Computed values

## cubic strontium titanate (Pm-3m), titanium-site nickel
HSE06 results
remark: further charges may be stable; The perfect crystal gains by a distortion that a defect or a carrier set off in another calculation, so it is probably unstable at 0 K, and these numbers are for the undistorted form
photoluminescence linewidth at 300 K for recombination of a conduction-band electron with the defect in charge state -1: 0.77 eV

## MgAuO2 (P-1)
r2SCAN results
average net Bader charge per Mg atom: 1.75 e
average net Bader charge per Au atom: 0.73 e
average net Bader charge per O atom: -1.24 e

## CaZr2F11 (Ibam)
r2SCAN results
unsigned quadrupole coupling constant (QCC) of Zr: 35.0 MHz
Zr NQR frequency ν_NQR (highest line): 9.82 MHz

## amorphous Si-H-C (35 at.% H and 27 at.% C, balance Si, mass density 2.136 g cm⁻³)
r2SCAN+rVV10 results
remark: a learned potential made the glass; the alloy has partly unmixed
isotropic pressure: -0.3 GPa

## HfZrO4 (Pc), La on Zr's site next to W on Hf's site, an ordered alloy
PBE0 results
(1+/2+) level relative to the valence band maximum: 0.80 eV
(0/1+) level relative to the valence band maximum: 3.57 eV
acceptor ionization energy (1-/0): 4.13 eV
(2-/1-) level relative to the valence band maximum: 5.29 eV
(3-/2-) level relative to the valence band maximum: 5.35 eV

## RbV5S8 (Cm)
r2SCAN results
me*: 2.10 m_0

## LiMgV4N6 (P6322)
r2SCAN results
bulk modulus K: 266 GPa

## Sr2CuF7 (C2/c)
r2SCAN results
me*: 4.20 m_0

## Hf3RuZn2 (P4/mmm)
r2SCAN results
electronic density of states at the Fermi level N(EF): 0.22 per eV per atom

## C15 ZrCo2 (Fd-3m), (110) surface
r2SCAN results
surface energy σ: 2.43 J/m2

## HfGeMoO6 (P4_2nm)
r2SCAN+U results
valence-band hole effective mass within the ab plane: 7.6 m_0
mh* along c: 21 m_0

## Ag4Zn4In (I4/mmm)
r2SCAN results
ħω_p (intraband, unscreened): 8.57 eV
lowest principal unscreened plasma frequency: 8.29 eV
lowest-energy plasmon: 9.87 eV
−ε′/ε″ (633 nm): 1.5
solar absorptance of an opaque sample: 18 %
visible light transmission (VLT) through a 10 nm film: 23 %

## sinoite (disilicon dinitride oxide), silicon-site phosphorus paired with oxygen-site fluorine
r2SCAN results
remark: the host may rearrange around F_O(0)
pairing energy for F_O[0] + P_Si[1+] ⇌ (F_O–P_Si)[1+] (positive if bound): 1.22 eV

## BeSiAsP (I212121), at 300 K
r2SCAN results
phonon thermal conductivity along the a axis: 100 W/mK
LTC along the b-axis: 110 W/mK
lattice thermal conductivity along the c axis: 92 W/mK

## V3Sb4 (C2/m)
r2SCAN+rVV10 results
ΔEf: -0.26 eV per atom

## CaAu4In2Al (R-3m)
r2SCAN results
computed SOC-corrected band gap: 0.00 eV

## Bi3S3O2 (I4/mmm), at 2 GPa
HSE06+D3 results
unit-cell parameter a: 3.894 angstrom
cell parameter along the c axis: 41.92 angstrom
density: 7.891 g/cc
nearest-neighbor distance averaged over all atoms: 2.381 angstrom
distance from oxygen to the closest atom in its first coordination shell: 2.317 angstrom
largest O–ligand distance in the first coordination shell: 2.318 angstrom
experiment: Bi3S3O2 (I4/mmm) at ambient pressure: a = 3.967, c = 41.285 Å (diffraction)

## CaV2O4 (P1)
r2SCAN+U results
bulk modulus K: 152 GPa

## BeCdO2 (I-42d), at 3 GPa
r2SCAN+D3(BJ)-ATM results
lowest q = 0 optical phonon frequency ν_opt (minus sign if imaginary): 124.9 cm-1
mean clamped-ion dielectric constant: 4.229
orientationally averaged refractive index in the long-wavelength limit: 2.056
birefringence n∥ − n⊥ relative to the optic axis: -0.014

## diamond-cubic Ge (Fd-3m), Bi on Ge's site next to C on Ge's site
r2SCAN results
lowest energy found at a separation of 4.01 Å relative to the nearest-neighbor pair (charge state +1): 0.00 eV
lowest energy found at a separation of 4.71 Å relative to the nearest-neighbor pair (charge state +1): 0.10 eV
lowest energy found at a separation of 5.68 Å relative to the nearest-neighbor pair (charge state +1): 0.07 eV

## Sn in place of Si at the interface of C49-TiSi2(131) on Si(111), 1.3×10¹⁴ per cm²
HSE06 results
remark: a nearly equal site gives another shift; an idealized interface; the same calculation in r2SCAN failed its lab check
electron injection barrier at the contact: 0.68 eV
φB,p: 0.47 eV

## In3Te2S2 (C2/m), lattice parameters set to Sc3Te2S2 values
PBEsol results
density of states N(E) averaged over approximately EF ± 0.2 eV: 0.253 states/eV per atom

## Y2CSe (R-3m)
HSE06 results
ΔEf: -1.34 eV per atom

## La12Co5S (C2/m)
r2SCAN+rVV10 results
net magnetization: 0.00 μB/atom

## PrAgPb (P63mc)
r2SCAN+SOC results
remark: The undoped crystal's own electrons and holes change the coefficient by 10 μV/K or more up to 10²⁰ per cm³ at 300 K, up to 10²⁰ at 600 K and up to 10²⁰ at 900 K, and the second set's often at heavier doping and lower temperature too. Those values, of which some even have their sign reversed, hang on the overlap, and on giving electrons and holes the same relaxation time. r2SCAN can close a real gap. In the DFT code and without spin-orbit coupling, HSE06 gives these bands no gap
300 K conductivity-to-relaxation-time ratio (undoped): 41 ×10¹⁸ per Ω m s
600 K conductivity-to-relaxation-time ratio (undoped): 42 ×10¹⁸ per Ω m s
900 K conductivity-to-relaxation-time ratio (undoped): 44 ×10¹⁸ per Ω m s

## LaRhZn (Pnma)
r2SCAN results
ρ × λ (worst axis): 36.8 ×10⁻¹⁶ Ω m²

## Na2NiH4 (I4/mmm)
r2SCAN results
r2SCAN band gap before spin-orbit correction: 1.40 eV

## V6Ga2N (I4/mmm)
r2SCAN results
unsigned quadrupole coupling constant (QCC) of N: 0.943 MHz
N NQR frequency ν_NQR (highest line): 0.708 MHz

## Zr3GeN (Cmcm), zirconium-site molybdenum (14-fold site), 1 of 18 replaced
r2SCAN+SOC results
substitution energy E_sub: 1.84 eV

## SrRh5As2 (Immm)
r2SCAN results
ΔEf: -0.56 eV per atom

## KSb2 (C2/m), at 300 K
r2SCAN+rVV10 results
median velocity of phonons carrying heat along the best-conducting direction: 1.3 km s⁻¹
median τph (heat carriers, highest-κ direction): 5.9 ps

## 1T-platinum disulfide (P-3m1), platinum-site scandium, 1 of 9 replaced
rev-vdW-DF2 results
substitution energy E_sub: -2.65 eV